amorphous Si₁₉.₉Y₉.₄Zr₅.₆O₆₅.₁ was studied in r2SCAN+rVV10 (remark: a learned potential made the glass), where its harmonic lattice specific heat CV at 500 K equals 0.702 J g⁻¹ K⁻¹ and its harmonic lattice specific heat CV at 600 K equals 0.738 J g⁻¹ K⁻¹.
tetragonal BaPdAuIn₂ [P4/nmm, tetragonal] was studied in r2SCAN, where its Ba 5d partial density of states at the Fermi level per eV per Ba atom equals 0.47, its Pd 4d partial density of states at the Fermi level per eV per Pd atom equals 0.18, its Au 5d partial density of states at the Fermi level per eV per Au atom equals 0.075, its In 5s partial density of states at the Fermi level per eV per In atom equals 0.063 and its In 5p partial density of states at the Fermi level per eV per In atom equals 0.57.
Within HISS, Ni2ZnSn4 [R-3m] is found to have a D(E) averaged from about 0.2 eV below to about 0.2 eV above EF of 0.292 states/eV per atom.
Within r2SCAN+rVV10, trigonal K₃BiAs₆Se₁₂ [P3̄, trigonal] is found to have an energy above the convex hull of 0.0 meV/atom, a cohesive energy of 3.05 eV/atom, a ρ of 4.56 g/cm^3 and an energy of formation including the spin-orbit interaction of -0.491 eV/atom.
Within r2SCAN, orthorhombic BaCd₂ [Imma, orthorhombic] is found to have a bulk modulus B0 of 30 GPa.
orthorhombic CaNi₆Cu₆ [Immm, orthorhombic] was studied in r2SCAN, where its DOS at EF equals 0.63 per eV per atom.
Within AM05, a neutral V vacancy in NbVAl2 [P4/mmm] (32-atom cell) is found to have a D(E) averaged from about 0.4 eV below to about 0.4 eV above EF of 0.647 states/eV per atom.
N-type conduction in triclinic BaAl₂GeS₆ [P1, triclinic] was studied in r2SCAN with spin–orbit coupling, where its thermoelectric power at 600 K and a carrier density of 1e+18 cm⁻³ equals -723 μV K⁻¹, its thermoelectric power at 600 K and a carrier density of 1e+19 cm⁻³ equals -525 μV K⁻¹, its thermoelectric power at 600 K and a carrier density of 1e+20 cm⁻³ equals -328 μV K⁻¹ and its thermoelectric power at 600 K and a carrier density of 1e+21 cm⁻³ equals -138 μV K⁻¹.
Within r2SCAN, 3R-CuAlO₂ (uniaxially strained by +1.6% along [112̄0], zero transverse strain) is found to have a softest optical mode frequency at q = 0 (negative if unstable) of 158.5 cm-1, a mean clamped-ion dielectric constant of 5.203 and a zero-frequency electronic refractive index (directional average) of 2.281. Experimentally, unstrained CuAlO2 (R-3m) has an electronic permittivity of 3.6 (single crystal, along c, refractive index from interference fringes).
orthorhombic BaLa₂H₈ [Immm, orthorhombic] was studied in r2SCAN with spin–orbit coupling, where its SOC-induced valence-band spin splitting equals 0.00 meV, its valence-band spin-splitting coefficient α equals 0.00 eV Å, its CB spin splitting equals 0.00 meV and its conduction-band spin-splitting constant α equals 0.00 eV Å.
Within r2SCAN, γ-MnP₄ is found to have an rms vibrational amplitude of manganese along a single axis at T = 0 K of 0.034 Å and an rms vibrational amplitude of phosphorus along a single axis at T = 0 K of 0.042 Å.
Within r2SCAN+U, double perovskite Ca₂MnReO₆ is found to have a Vzz at the Ca nucleus of -2.44 ×10²¹ V/m², an asymmetry parameter of the electric field gradient at Ca of 0.37, an unsigned quadrupole coupling constant (QCC) of Ca of 2.41 MHz, a highest Ca NQR frequency of 0.508 MHz, a Vzz at the Mn nucleus of 3.11 ×10²¹ V/m² and an asymmetry parameter of the electric field gradient at Mn of 0.48.
NiB4 [R-3m] was studied in r2SCAN+rVV10, where its formation energy from the elements equals -0.04 eV/atom.
Within r2SCAN+rVV10, rhombohedral Y₈GaTe₄S₃ [R3̄m, rhombohedral] is found to have a shear modulus of 46.5 GPa, a modulus of elasticity of 116 GPa, a negative ratio of transverse to axial strain of 0.24, a ρ of 5.65 g/cm^3, a bulk modulus of 75.1 GPa and a universal anisotropy index (5G_V/GR + KV/KR − 6) of 1.0.
orthorhombic SrSn₂Se₃ [Pmc2₁, orthorhombic] was studied in r2SCAN+rVV10, where its mean net atomic charge of Sr from Bader analysis equals 1.49 e, its mean net atomic charge of Sn from Bader analysis equals 0.85 e and its mean net atomic charge of Se from Bader analysis equals -1.06 e.
Within HSE06, the O 1s core level of yttrium aluminum garnet (Y₃Al₅O₁₂) is found to have an EB referred to the valence-band maximum (VBM) of 526.58 eV.
Within r2SCAN+U, triclinic Fr₃CoF₆ [P1̄, triclinic] is found to have an electron DOS mass mde of 23 mₑ, a Nc at 300 K of 2.7e+21 cm^-3, an energy separation to the next conduction band of the same spin of 0.17 eV, a mh of 21 mₑ, a hole DOS effective mass of 12 mₑ and a valence band effective density of states Nv at 300 K of 1e+21 cm^-3.
monoclinic Sr₄Ca₃Rh₂ [C2/m, monoclinic] was studied in r2SCAN, where its stiffness coefficient c46 equals -1.7 GPa.
tetragonal Sr₂Pd₄Ge₃Sb [P4̄m2, tetragonal] was studied in r2SCAN, where its Vzz at the Sr nucleus equals 1.15 ×10²¹ V/m², its asymmetry parameter of the electric field gradient at Sr equals 0.46, its unsigned quadrupole coupling constant (QCC) of Sr equals 8.45 MHz, its highest Sr NQR frequency equals 1.38 MHz, its Vzz at the Sb nucleus equals -19.2 ×10²¹ V/m² and its asymmetry parameter of the electric field gradient at Sb equals 0.00.
Within r2SCAN+rVV10, 1T-NbTe₂ (NM calculation) is found to have a cell volume per atom of 27.1 Å^3/atom. When NbTe2 (C2/m) is measured, the volume is 26.20 Å³/atom (diffraction).
Li3AsO4 [Pmn21] was studied in r2SCANh, where its calculated Eg^dir equals 6.42 eV, its calculated band gap with SOC equals 6.29 eV, its ρ equals 3.23 g/cm^3 and its energy relative to competing phases equals -148 meV/atom. Experiment gives it a density of 3.07 g/cm³ (orthorhombic, 288 K).
Within r2SCAN+U, K2NpF6 [Immm] is found to have an energy above the convex hull of 0.0 meV/atom and a ρ of 4.67 g/cm^3.
The Y self-interstitial in orthorhombic YOF [Pnma, orthorhombic] was studied in r2SCAN with HSE06 band edges, where its ZPL energy for hole capture by the +2 charge state equals 4.05 eV, its Franck–Condon relaxation energy on hole trapping by the +2 charge state equals 1.05 eV, its mean phonon energy Eph for capture of a hole by the +2 charge state equals 55 meV, its classical NMP hole-capture barrier (initial charge state +2) equals 2.15 eV, its PL band maximum ħω_max for radiative capture of a VBM hole in charge state +2 equals 3.00 eV and its emission FWHM at 300 K for hole capture in charge state +2 equals 0.64 eV.
Within r2SCAN, cubic MgCoNiGa [F4̄3m, cubic] is found to have a mean net atomic charge of Mg from Bader analysis of 1.59 e, a mean net atomic charge of Co from Bader analysis of -0.60 e, a mean net atomic charge of Ni from Bader analysis of -0.84 e and a mean net atomic charge of Ga from Bader analysis of -0.14 e.
Mg incorporated on the Ga sublattice paired with a vacant Ga site in 3C-GaP was studied in r2SCAN (remark: Mg_Ga–v_Ga(-1) can rearrange into a lower defect; Mg_Ga–v_Ga can rearrange into a lower defect; v_Ga can rearrange into a lower defect), where its binding energy of the complex (> 0 is attractive) for Mg_Ga⁻ + Vac_Ga⁰ -> (Mg_Ga-Vac_Ga)⁻ equals 0.23 eV.
Within r2SCAN, monoclinic Ba₈IrAgAu₂ [P2/m, monoclinic] is found to have a negative ratio of transverse to axial strain of 0.33, a ρ of 5.21 g/cm^3 and a bulk modulus of 18.0 GPa.
Within r2SCAN+rVV10, monoclinic Na₂SmBiSe₄ [P2/m, monoclinic] (remark: 4f levels left out) is found to have an energy above the convex hull of 2 meV/atom, a ρ of 5.70 g/cm^3 and an energy of formation including the spin-orbit interaction of -1.380 eV/atom.
Within r2SCAN, from the Fermi surface, tetragonal RuRhAl₄ [P4/mmm, tetragonal] is found to have an average plasma frequency ωp of 2.46 eV.
monoclinic CrRhBr₆ [C2, monoclinic] was studied in HSE06, where its calculated Eg^dir equals 2.78 eV.
NaBiCrMoO8 [I-4] was studied in r2SCAN, where its effective mass of electrons in the (001) plane equals 1.1 mₑ.
C10H12CuN6S2 [P21/c] was studied in r2SCAN+rVV10, where its width of the fully spin-polarized energy window below the VBM equals 0.16 eV and its spin splitting between the conduction band edges equals 2.71 eV.
Within SCAN0, Cu2ZnGeSe4 [Pmn21] is found to have a calculated minimum vertical band gap of 1.831 eV. Experiment gives Cu2ZnGeSe4 (I-4) a band gap of 1.38 eV (powder, diffuse reflectance).